Computed values

HSE run on YNi₄Si in Cmmm finished: enthalpy of formation = -0.6 eV atom⁻¹
BEEF-vdW run on RhCuAl₄ in C2/m finished: enthalpy of formation = -0.4 eV atom⁻¹
r²SCAN+rVV10 run on C16H16N4O6S2 in P-1 finished: enthalpy of formation = -0.3 eV atom⁻¹
r²SCAN run on Zr₂Ni₂In in Cmmm finished: enthalpy of formation = -0.5 eV atom⁻¹
MACE-MPA-0 (machine-learned potential) run on In₇NAs₆ in R3m finished: enthalpy of formation = -0.1 eV atom⁻¹
AM05 run on AlB2-type scandium diboride in P6/mmm finished: enthalpy of formation = -0.9 eV atom⁻¹ [experiment: formation enthalpy -63.3 kcal/mol, or -0.915 eV/atom (298 K)]
r²SCAN+rVV10 run on PbIBr in Pnma finished: enthalpy of formation = -0.9 eV atom⁻¹
r²SCAN run on LiCa₄GaAs₄ in P2₁ finished: enthalpy of formation = -1.2 eV atom⁻¹
r²SCAN run on Na₃AuO₃ in P4₂/mnm finished: enthalpy of formation = -1.2 eV atom⁻¹
r²SCAN run on Pd₃C₂ in Immm finished: enthalpy of formation = 0.9 eV atom⁻¹
r²SCAN run on Y₂ScNi in Pnma finished: enthalpy of formation = -0.2 eV atom⁻¹
r²SCAN+rVV10 run on Ag₂S₂O₅ in C2 finished: enthalpy of formation = -1.0 eV atom⁻¹
r²SCAN run on U₄RuPt in P1 finished: enthalpy of formation = -0.4 eV atom⁻¹
SevenNet-l3i5 (machine-learned potential) run on InGaAlP₃ in Cmc2₁ finished: enthalpy of formation = -0.4 eV atom⁻¹
r²SCAN run on HoNiSn in Pnma finished: enthalpy of formation = -0.7 eV atom⁻¹
HSE run on Sc₃Ni₂Cu in P-3m1 finished: enthalpy of formation = -0.4 eV atom⁻¹
r²SCAN run on antifluorite Ag2Te in Fm-3m finished: enthalpy of formation = -0.1 eV atom⁻¹ [experiment: Ag2Te (P21/c): formation enthalpy -37.3 kJ/mol, or -0.129 eV per atom]
HSE run on AgCu₃Al₃ in R3m finished: enthalpy of formation = -0.1 eV atom⁻¹
rVV10 run on Heusler Co₂TiGa finished: enthalpy of formation = -0.5 eV atom⁻¹ [experiment: formation enthalpy -217 kJ/mol (at 298 K, by direct synthesis calorimetry)]
SevenNet-0+D3(BJ) (machine-learned potential) run on WMoAsPBr₂ in P3m1, 2/2 superlattice (remark: doubtful: it relaxed to a cell whose proportions differ from the given one's by over 8%) finished: enthalpy of formation = -0.4 eV atom⁻¹
r²SCAN+rVV10 run on Cs3RbTe2 in P-4m2 finished: enthalpy of formation = -1.2 eV atom⁻¹
rev-vdW-DF2 run on Zr₂Ti₂Si₃GeTe₄ in C2 (remark: doubtful: it includes the strain energy of another functional's geometry) finished: enthalpy of formation = -0.7 eV atom⁻¹
r²SCAN+rVV10 run on SrPb2O2Br2 in C2/m finished: enthalpy of formation = -1.8 eV atom⁻¹
MACE-MPA-0 (machine-learned potential) run on Mg2Zn3S5 in R3m finished: enthalpy of formation = -1.0 eV atom⁻¹
GGA-PBEsol run on Nb₅MoPt₄ in P4/mmm finished: enthalpy of formation = -0.4 eV atom⁻¹
r²SCAN run on Sr₃Zn₃Ge₂ in Cmcm finished: enthalpy of formation = -0.5 eV atom⁻¹
r²SCAN run on Mg3TiO5 in Cmme finished: enthalpy of formation = -3.1 eV atom⁻¹
r²SCAN run on Rh3Ga2S2 in R-3m finished: enthalpy of formation = -0.5 eV atom⁻¹
r²SCAN run on Pd(SeO3)2 in P21/c finished: enthalpy of formation = -0.7 eV atom⁻¹
HSE run on RbKLiAs in P2₁/m finished: enthalpy of formation = -0.5 eV atom⁻¹
HSE run on Al₃PAsSb in P3m1 finished: enthalpy of formation = -0.5 eV atom⁻¹
r²SCAN run on Ga2GeO5 in Imm2 finished: enthalpy of formation = -1.9 eV atom⁻¹